r²SCAN run on Cu2SiTe3 (space group Cc) finished: formation energy from the elements = -0.11 eV/atom
r²SCAN run on UIr3 (space group Pm-3m) finished: electrical resistivity at 300 K = 30.1 μΩ·cm; vs expt.: resistivity = 34 μΩ cm (polycrystal, rho(300 K) minus residual resistivity)
GFN1-xTB (tight binding) run on wurtzite InN (space group P63mc), +2.4% uniaxial strain along [11-20] finished: energy difference ΔE with respect to the unstrained lattice = 2.635 meV/atom, uniaxial stress (tension positive) = 2.032 GPa
PBEsol+DMFT at 600 K with a fixed double counting, paramagnetic run on Mn4Ge (space group I4/m), double counting: fixed, kelvin: 600 finished: calculated paramagnetic-phase band gap from dynamical mean-field theory = 0.0 eV, maximum single-axis long-lived local moment of the paramagnetic phase from DMFT = 3.2 Bohr magnetons, highest DMFT-calculated instantaneous local moment along the quantization axis = 3.42 Bohr magnetons
PBEsol run on ZrW3Al2C2 (space group P3m1) finished: cell volume per atom = 13.9 Å³ per atom
r²SCAN run on LiScC2 (space group Immm) finished: formation energy from the elements = -0.23 eV/atom
r²SCAN run on Cs2MnBr5 (space group P4/mmm) finished: D_calc = 3.86 g/cm3, energy above the lowest-energy combination of other phases = 4 meV/atom, energy of cohesion = 2.97 eV/atom
r²SCAN run on Ba2Pt8Ag2Zn7 (space group C2/m) finished: D_calc = 12.43 g/cm3, energy above the lowest-energy combination of other phases = 41 meV/atom, energy of cohesion = 4.02 eV/atom, total DOS at the Fermi energy = 0.34 per eV per atom
r2SCAN+U run on Li5V3O8 (space group P1) finished: D_calc = 3.84 g/cm3, energy above the lowest-energy combination of other phases = 36 meV/atom
r2SCAN+rVV10 run on SnAsI (space group P3m1) finished: D_calc = 5.20 g/cm3, energy above the lowest-energy combination of other phases = 109 meV/atom, energy of cohesion = 2.85 eV/atom
r²SCAN run on Os4Be2Si3 (space group I4mm) finished: formation energy from the elements = -0.36 eV/atom
r²SCAN run on β-Tm2Si2O7 finished: formation energy from the elements = -3.55 eV/atom
PBEsol run on BaGaSnH (space group P3m1), in the SrGaSnH lattice finished: lowest optical phonon frequency at Γ (imaginary shown as negative) = 111.3 cm-1
PBE run on KCrO2 (space group R3m) finished: magnetic moment = 0.00 μB per atom
r²SCAN run on antiperovskite Mg3AsN finished: calculated bandgap energy = 2.08 eV
HSE06 run on CdHgTe2 (space group R3m) finished: calculated smallest valence-to-conduction band gap at the same k-point = 0.305 eV
PBE run on Au3Cu/Pt/Au(111) at 200 °C finished: ε_d − E_F = -2.92 eV, lowest exchange energy E_ex with the second layer = -0.05 eV, ν_C–O (on-top CO) = 2068 cm-1, desorption temp. = 286 K
PBEsol run on CsCl-type CsBr (space group Pm-3m) finished: one-third of the trace of the high-frequency dielectric tensor = 3.183; vs expt.: electronic permittivity = 2.78 (square of refractive index)
PBEsol run on CaCAs2 (space group R-3m) (remark: doubtful) finished: one-third of the trace of the high-frequency dielectric tensor = 11.26, mean long-wavelength refractive index = 3.355
LDA run on PtPd3Ge2Si2 (space group Pm), +6.75% shear strain between [010] and [001] finished: average DOS within approximately ±0.2 eV of the Fermi level = 0.277 states/eV per atom
r2SCAN+rVV10, from the Fermi surface run on ReAl (space group P4/nmm) finished: ⟨ħω_p⟩ = 2.15 eV
PBEsol run on CsNaS (space group P4/nmm), at a pressure of 1 GPa finished: lowest optical phonon frequency at Γ (imaginary shown as negative) = 57.39 cm-1, average lattice thermal conductivity at 300 K = 1.733 W/m·K, κ_L (⊥ c, 300 K) = 1.898 W/m·K, κ_L,c(300 K) = 1.402 W/m·K, average lattice thermal conductivity of the isotopically pure crystal at 300 K = 1.734 W/m·K
HSE06 run on PbUO4 (space group R-3m) finished: calculated bandgap energy = 3.09 eV
a learned potential (on structures that it relaxed and DFT didn't) run on SrPdP (space group P63/mmc), ion: H, by: interstitial, directions: 1 finished: MLFF-predicted migration energy E_m of H_i along the easiest route = 0.57 eV
PBE+D3(BJ) run on In2TeSe (space group R3m), sheet, 1 layer finished: cleavage energy E_cl = 0.31 J/m^2
r²SCAN run on ThAlSi2 (space group P-3m1) finished: formation energy from the elements = -0.47 eV/atom
PBEsol run on TaRuRhAl (space group P4mm) finished: average DOS within approximately ±0.2 eV of the Fermi level = 0.586 states/eV per atom, average electron speed at the Fermi level = 4.414 10⁵ m/s, Hill shear modulus = 94.92 GPa, E_VRH = 251.0 GPa, elastic stiffness c11 = 354.0 GPa, elastic stiffness c12 = 151.5 GPa
r2SCAN, harmonic run on NaScW2O8 (space group C2/c) finished: lowest zone-centre optical mode frequency calculated with r2SCAN (negative if imaginary) = 43 cm-1, ω_max(Γ) (r2SCAN, no LO-TO splitting) = 942 cm-1, min. cell-doubling phonon freq. (r2SCAN, imaginary as negative) = -30 cm-1, r2SCAN most negative phonon frequency (0 if no imaginary modes) = -30 cm-1, max. phonon freq. (r2SCAN) = 960 cm-1
r2SCAN0 run on TlMgScF6 (space group F-43m) finished: calculated bandgap energy = 7.22 eV
rev-vdW-DF2 run on SnCuO2 (space group Cm), nanosheet, 1L finished: cleavage energy E_cl = 0.38 J/m^2
PBEsol run on CaF2 (space group Fm-3m) finished: lowest optical phonon frequency at Γ (imaginary shown as negative) = 252.9 cm-1, average lattice thermal conductivity at 300 K = 9.440 W/m·K, average lattice thermal conductivity of the isotopically pure crystal at 300 K = 9.485 W/m·K; vs expt.: thermal conductivity = 10 W/(m K) (fluorite, 273 K)
r²SCAN run on ThFe2Ge2 (space group I4/mmm) finished: formation energy from the elements = -0.42 eV/atom